As measured, Cu2In2O5 (Pna21) has a volume of 11.85 Å³/atom (diffraction). DFT-r2SCAN gives Cu2In2O5 [Pna2_1] an average atomic volume at 300 K of 12.02 Å³/atom, a crystal density (300 K) of 6.70 g cm⁻³, a static bulk modulus B_0 of 144 GPa, a bulk modulus K at T = 0 K of 142 GPa, a bulk modulus K at T = 300 K of 141 GPa and a heat capacity at constant pressure (T = 300 K) of 180.9 J/(mol K).
r2SCAN+U predicts that ZrWO4 [I4_1/amd] has an average atomic volume at 300 K of 10.70 Å³/atom, a crystal density (300 K) of 8.77 g cm⁻³, a static bulk modulus B_0 of 279 GPa, a bulk modulus K at T = 0 K of 272 GPa, a bulk modulus K at T = 300 K of 268 GPa and a heat capacity at constant pressure (T = 300 K) of 114.0 J/(mol K).
DFT-r2SCAN predicts that Be2Ge2AsP3 [C2] has an average atomic volume at 300 K of 18.18 Å³/atom, a crystal density (300 K) of 3.78 g cm⁻³, a static bulk modulus B_0 of 87 GPa, a bulk modulus K at T = 0 K of 85 GPa, a bulk modulus K at T = 300 K of 85 GPa and a heat capacity at constant pressure (T = 300 K) of 161.6 J/(mol K).
DFT-r2SCAN gives CaRh2Ge2 [I4/mmm] an average atomic volume at 300 K of 18.06 Å³/atom, a crystal density (300 K) of 7.19 g cm⁻³, a static bulk modulus B_0 of 112 GPa, a bulk modulus K at T = 0 K of 110 GPa, a bulk modulus K at T = 300 K of 106 GPa and a heat capacity at constant pressure (T = 300 K) of 119.5 J/(mol K).
As measured, MgO (Fm-3m) has a volume of 9.34 Å³/atom (296 K, diffraction), a density of 3.58 g/cm³ (periclase, 298 K), a bulk modulus of 159.6 GPa (B1 halite (rocksalt), single crystal, single-crystal synchrotron XRD in diamond-anvil cell) and a heat capacity of 37.11 J/(mol K) (periclase, 298.15 K). DFT-r2SCAN predicts that MgO (magnesia) has an average atomic volume at 300 K of 9.44 Å³/atom, a crystal density (300 K) of 3.54 g cm⁻³, a static bulk modulus B_0 of 167 GPa, a bulk modulus K at T = 0 K of 160 GPa, a bulk modulus K at T = 300 K of 158 GPa and a heat capacity at constant pressure (T = 300 K) of 37.6 J/(mol K).
As measured, MoC (P-6m2) has a density of 8.774 g/cm³ (WC type, 298 K, theoretical, from lattice constants). As measured, MoC (phase not stated) has a heat capacity of 8.99 cal/(mol K) (298 K). DFT-r2SCAN gives WC-type molybdenum monocarbide (MoC) an average atomic volume at 300 K of 10.42 Å³/atom, a crystal density (300 K) of 8.61 g cm⁻³, a static bulk modulus B_0 of 360 GPa, a bulk modulus K at T = 0 K of 353 GPa, a bulk modulus K at T = 300 K of 351 GPa and a heat capacity at constant pressure (T = 300 K) of 35.2 J/(mol K).
r2SCAN+rVV10 predicts that CdInPS [R3m] has an average atomic volume at 300 K of 25.44 Å³/atom, a crystal density (300 K) of 4.74 g cm⁻³, a static bulk modulus B_0 of 66 GPa, a bulk modulus K at T = 0 K of 66 GPa, a bulk modulus K at T = 300 K of 65 GPa and a heat capacity at constant pressure (T = 300 K) of 91.6 J/(mol K).
DFT-r2SCAN predicts that Co4N (tetracobalt nitride) [Pm-3m] has an average atomic volume at 300 K of 10.29 Å³/atom, a crystal density (300 K) of 8.06 g cm⁻³, a static bulk modulus B_0 of 228 GPa, a bulk modulus K at T = 0 K of 222 GPa and a molar electronic heat capacity C_e of 3.5 J/(mol K).
Experiment gives BeSiN2 (Pna21) a volume of 8.36 Å³/atom (diffraction) and a density of 3.24 g/cm³ (298 K, X-ray). DFT-r2SCAN gives orthorhombic beryllium silicon nitride (BeSiN2) [Pna2_1] an average atomic volume at 300 K of 8.43 Å³/atom, a crystal density (300 K) of 3.21 g cm⁻³, a static bulk modulus B_0 of 236 GPa, a bulk modulus K at T = 0 K of 228 GPa, a bulk modulus K at T = 300 K of 227 GPa and a heat capacity at constant pressure (T = 300 K) of 51.2 J/(mol K).
Measurements on Bi2Al4O9 (Pbam) find a volume of 11.91 Å³/atom (300 K, diffraction), a density of 6.12 g/cm³ and a bulk modulus of 122 GPa (synchrotron powder XRD in diamond anvil cell). DFT-r2SCAN gives mullite-type Bi2Al4O9 an average atomic volume at 300 K of 12.05 Å³/atom, a crystal density (300 K) of 6.15 g cm⁻³, a static bulk modulus B_0 of 122 GPa, a bulk modulus K at T = 0 K of 118 GPa, a bulk modulus K at T = 300 K of 118 GPa and a heat capacity at constant pressure (T = 300 K) of 266 J/(mol K).
r2SCAN+rVV10 predicts that In4Sb3As [P-43m] has an average atomic volume at 300 K of 33.15 Å³/atom, a crystal density (300 K) of 5.63 g cm⁻³, a static bulk modulus B_0 of 49 GPa, a bulk modulus K at T = 0 K of 48 GPa, a bulk modulus K at T = 300 K of 48 GPa and a heat capacity at constant pressure (T = 300 K) of 192.8 J/(mol K).
As measured, ZnS (R3m) has a volume of 19.85 Å³/atom (15-layer polytype, diffraction). As measured, ZnS (phase not stated) has a heat capacity of 11 cal/(mol K). As measured, ZnS (wurtzite 2H, P63mc) has a density of 4.09 g/cm³ (X-ray density). As measured, ZnS (zincblende, F-43m) has a bulk modulus of 77 GPa (low-temperature limit). DFT-r2SCAN gives 15R-zinc(II) sulfide (ZnS) an average atomic volume at 300 K of 19.75 Å³/atom, a crystal density (300 K) of 4.10 g cm⁻³, a static bulk modulus B_0 of 78 GPa, a bulk modulus K at T = 0 K of 77 GPa, a bulk modulus K at T = 300 K of 76 GPa and a heat capacity at constant pressure (T = 300 K) of 45.4 J/(mol K).
When CaCrP2O7 (P-1) is measured, the volume is 11.85 Å³/atom (diffraction). r2SCAN+U gives CaCrP2O7 [P-1] an average atomic volume at 300 K of 12.26 Å³/atom, a crystal density (300 K) of 3.28 g cm⁻³, a static bulk modulus B_0 of 67 GPa, a bulk modulus K at T = 0 K of 66 GPa, a bulk modulus K at T = 300 K of 63 GPa and a heat capacity at constant pressure (T = 300 K) of 183 J/(mol K).
When Ca2SnO4 (Pbam) is measured, the volume is 13.02 Å³/atom (diffraction) and the bulk modulus is 125 GPa (orthorhombic Pb2PtO4-type, 300 K, high-pressure synchrotron powder XRD). DFT-r2SCAN gives Ca2SnO4 (dicalcium stannate) [Pbam] an average atomic volume at 300 K of 13.19 Å³/atom, a crystal density (300 K) of 4.73 g cm⁻³, a static bulk modulus B_0 of 132 GPa, a bulk modulus K at T = 0 K of 128 GPa, a bulk modulus K at T = 300 K of 125 GPa and a heat capacity at constant pressure (T = 300 K) of 141.4 J/(mol K).
DFT-r2SCAN gives Ti7VN8 [Fm-3m] an average atomic volume at 300 K of 9.54 Å³/atom, a crystal density (300 K) of 5.42 g cm⁻³, a static bulk modulus B_0 of 288 GPa, a bulk modulus K at T = 0 K of 281 GPa, a bulk modulus K at T = 300 K of 277 GPa and a heat capacity at constant pressure (T = 300 K) of 304 J/(mol K).
In experiments on SrSn(BO3)2 (R-3), the volume is 11.82 Å³/atom (diffraction). DFT-r2SCAN gives dolomite-type SrSn(BO3)2 [R-3] an average atomic volume at 300 K of 12.03 Å³/atom, a crystal density (300 K) of 4.47 g cm⁻³, a static bulk modulus B_0 of 110 GPa, a bulk modulus K at T = 0 K of 107 GPa, a bulk modulus K at T = 300 K of 106 GPa and a heat capacity at constant pressure (T = 300 K) of 161 J/(mol K).